Compound  Symmetry  Method  Calculated band gap [eV]  expt.
TiMg3BaN4  Cm, no. 8  hybrid DFT (HSE06)  3.3  -
antifluorite Mg2Si  -  r²SCANh  0.8  band gap 0.77 eV (extrapolated to 0 K)